Simulation summary

crystal, space group, case, experiment, method, remark, result
NaVP2S6, "Fdd2, No. 43", -, -, r²SCAN, -, principal component of the electric field gradient at the sodium site -0.30 ×10²¹ V/m²; quadrupole asymmetry parameter for sodium 0.24; magnitude of the Na quadrupole coupling constant 0.762 MHz; highest pure quadrupole resonance frequency of sodium 0.385 MHz; principal component of the electric field gradient at the vanadium site 6.39 ×10²¹ V/m²; quadrupole asymmetry parameter for vanadium 0.50
Sr2ScNpS6, "P2_1/c, No. 14", -, -, r²SCAN, -, mean Sr Bader volume 19.0 Å³; mean Sc Bader volume 10.2 Å³; mean Np Bader volume 17.9 Å³; mean S Bader volume 29.8 Å³
Fe2MoAl, "Fm-3m, No. 225", "double counting: fixed, bands: r2scan, kelvin: 600", -, r2SCAN+DMFT at 600 K with a fixed double counting, -, "magnetic-ion character at the poorer band edge in DMFT, set to 0 if gapless or if a wide band determines the gap 0.00 %"
Ti2Ag2Al, "I4/mmm, No. 139", -, -, r²SCAN, -, highest magnetic moment on any atom 0.72 Bohr magnetons; magnetization 0.00 T; absolute spin polarisation at the Fermi level 0.00 %; min(E_non-FM) − EFM -6 meV per magnetic atom
RaBAsO5, "P3_121, No. 152", -, -, r²SCAN, -, principal component of the electric field gradient at the arsenic site 12.5 ×10²¹ V/m²; quadrupole asymmetry parameter for arsenic 0.99; magnitude of the As quadrupole coupling constant 93.9 MHz; highest pure quadrupole resonance frequency of arsenic 54.1 MHz
CaZn5O6, P31m, -, -, GGA-PBEsol, -, atomic volume 12.5 Å³/atom
La2CoAl4Ge2, I4/mmm, -, -, r²SCAN, -, modulus of elasticity in shear 59.0 GPa; Young's modulus 143 GPa; Poisson's ratio 0.21; crystallographic density Dx 5.41 g/cm3; bulk modulus 83.1 GPa; universal anisotropy factor AU 0.11
SrPt4Si12, "Im-3, No. 204", -, -, r²SCAN, -, formation energy from the elements -0.39 eV per atom
WSnTe4, Cm, -, -, HSE03, -, D(E) averaged from about 0.2 eV below to about 0.2 eV above EF 0.445 states/eV per atom
Ba2Ir2As2N, "P-1, No. 2", -, -, r²SCAN, -, modulus of elasticity in shear 30.8 GPa; Young's modulus 81.1 GPa; Poisson's ratio 0.32; crystallographic density Dx 8.66 g/cm3; bulk modulus 72.6 GPa; universal anisotropy factor AU 1.6
Cs13Nb2In6As10, "P-1, No. 2", -, -, r2SCAN+rVV10 shifted to the HSE06 gap, -, refractive index n (λ → ∞) 2.93; optical dielectric constant 8.56; refractive index n (λ = 589 nm) 3.30; optical anisotropy Δn in the long-wavelength limit 0.331; 589 nm birefringence 0.783; threshold energy for direct absorption of 1 per micrometer 0.73 eV
LaIrSi, "P2_1/c, No. 14", -, "LaIrSi (LaIrSi (ZrOS) type, P213): band gap 0 eV (a metal, no gap)", r²SCAN, -, calculated Eg (with SOC) 0.00 eV
MgSnN2, I-42d, -, "MgSnN2 (alloy, Fm-3m): band gap 2.3 eV", B1WC, -, calculated lowest direct bandgap 2.100 eV
TmNiGe, "Pnma, No. 62", -, -, r²SCAN, -, elastic constant C44 83.4 GPa; elastic constant C55 71.1 GPa; elastic constant C66 62.0 GPa
NbCuTe2, "P2_1/m, No. 11", "(0 0 1) face, 20.6 Å film", -, HSE, doubtful: it includes the strain energy of another functional's geometry, surface formation energy 0.44 J/m^2
TiRuO4, P21/c, -, -, TM, doubtful: it includes the strain energy of another functional's geometry, formation energy from the elements -2.04 eV per atom